Q: What does PBEsol, harmonic give for Au<sub>2</sub>Ta (space group I4/mmm) (element: Au)?
A: The upper bound over lower bound of the lowest phononic bandgap from DFT-PBEsol (taken as 1 without a gap) is 1, the ZPE (PBEsol) is 20.2 meV/atom, the PBEsol vibrational entropy S<sub>vib</sub> at 298 K is 127.8 J/(mol K), the phonon band centre of the Au sublattice (DFT-PBEsol) is 101 cm⁻¹, the mean force constant of Au (PBEsol) is 129 N/m and the one-dimensional root mean square displacement of gold atoms at 0 K (PBEsol) is 0.0306 angstrom.

Task: estimate the PBEsol, harmonic result for NaOH (sodium hydroxide) (space group R3m).
Answer: upper bound over lower bound of the lowest phononic bandgap from DFT-PBEsol (taken as 1 without a gap) 1.37, ZPE (PBEsol) 124.9 meV/atom, PBEsol vibrational entropy S<sub>vib</sub> at 298 K 64.8 J/(mol K) and constant-volume heat capacity at 298 K (PBEsol, harmonic approximation) 54.3 J/(mol K)
Measurements on NaOH (Cmcm) find a heat capacity of 59.54 J/(mol K) (298 K). Measurements on NaOH (rhombic, Cmcm) find a standard entropy of 64 J/(mol K) (298 K).

Q: What does PBEsol, harmonic give for AlAuHf (space group F-43m) (element: Au)?
A: The upper bound over lower bound of the lowest phononic bandgap from DFT-PBEsol (taken as 1 without a gap) is 1.49, the ZPE (PBEsol) is 31.8 meV/atom, the PBEsol vibrational entropy S<sub>vib</sub> at 298 K is 100.8 J/(mol K), the phonon band centre of the Au sublattice (DFT-PBEsol) is 119 cm⁻¹, the mean force constant of Au (PBEsol) is 187 N/m and the one-dimensional root mean square displacement of gold atoms at 0 K (PBEsol) is 0.0292 angstrom.

Task: estimate the PBEsol, harmonic result for KMgAlP2 (space group C2/m) (element: K).
Answer: upper bound over lower bound of the lowest phononic bandgap from DFT-PBEsol (taken as 1 without a gap) 1, ZPE (PBEsol) 41.2 meV/atom, PBEsol vibrational entropy S<sub>vib</sub> at 298 K 146.5 J/(mol K), phonon band centre of the K sublattice (DFT-PBEsol) 81 cm⁻¹, mean force constant of K (PBEsol) 16 N/m and one-dimensional root mean square displacement of potassium atoms at 0 K (PBEsol) 0.0761 angstrom

Task: estimate the PBEsol, harmonic result for NaLi3(SO4)2 (space group P-3).
Answer: upper bound over lower bound of the lowest phononic bandgap from DFT-PBEsol (taken as 1 without a gap) 1.17, ZPE (PBEsol) 85.0 meV/atom and PBEsol vibrational entropy S<sub>vib</sub> at 298 K 270 J/(mol K)

Task: estimate the PBEsol, harmonic result for Li<sub>9</sub>Y (space group R-3m) (element: Y).
Answer: upper bound over lower bound of the lowest phononic bandgap from DFT-PBEsol (taken as 1 without a gap) 1, ZPE (PBEsol) 36.9 meV/atom, PBEsol vibrational entropy S<sub>vib</sub> at 298 K 298 J/(mol K), phonon band centre of the Y sublattice (DFT-PBEsol) 94 cm⁻¹ and mean force constant of Y (PBEsol) 66 N/m

Q: What does PBEsol, harmonic give for LuPO4 (space group Cmcm)?
A: The upper bound over lower bound of the lowest phononic bandgap from DFT-PBEsol (taken as 1 without a gap) is 1.08, the ZPE (PBEsol) is 86.4 meV/atom, the PBEsol vibrational entropy S<sub>vib</sub> at 298 K is 105.6 J/(mol K) and the constant-volume heat capacity at 298 K (PBEsol, harmonic approximation) is 100.8 J/(mol K).
Experiment gives LuPO4 (I41/amd) a standard entropy of 99.72 J/(mol K) (298.15 K, adiabatic calorimetry) and a heat capacity of 99.72 J/(mol K) (298.15 K, fit to adiabatic and drop calorimetry).

Q: What does PBEsol, harmonic give for LiO<sub>2</sub>Tl (space group Pmc2<sub>1</sub>)?
A: The upper bound over lower bound of the lowest phononic bandgap from DFT-PBEsol (taken as 1 without a gap) is 1.39, the ZPE (PBEsol) is 57.4 meV/atom, the PBEsol vibrational entropy S<sub>vib</sub> at 298 K is 97.6 J/(mol K) and the constant-volume heat capacity at 298 K (PBEsol, harmonic approximation) is 80.4 J/(mol K).

Q: What does PBEsol, harmonic give for CsCuLa<sub>2</sub>Se<sub>4</sub> (space group Cmcm) (element: Cu)?
A: The upper bound over lower bound of the lowest phononic bandgap from DFT-PBEsol (taken as 1 without a gap) is 1, the ZPE (PBEsol) is 21.1 meV/atom, the PBEsol vibrational entropy S<sub>vib</sub> at 298 K is 343.2 J/(mol K), the phonon band centre of the Cu sublattice (DFT-PBEsol) is 110 cm⁻¹, the mean force constant of Cu (PBEsol) is 52 N/m and the one-dimensional root mean square displacement of copper atoms at 0 K (PBEsol) is 0.0532 angstrom.

Q: What does PBEsol, harmonic give for LaIrGe (space group I41md)?
A: The upper bound over lower bound of the lowest phononic bandgap from DFT-PBEsol (taken as 1 without a gap) is 1.5, the ZPE (PBEsol) is 22.7 meV/atom and the PBEsol vibrational entropy S<sub>vib</sub> at 298 K is 128.1 J/(mol K).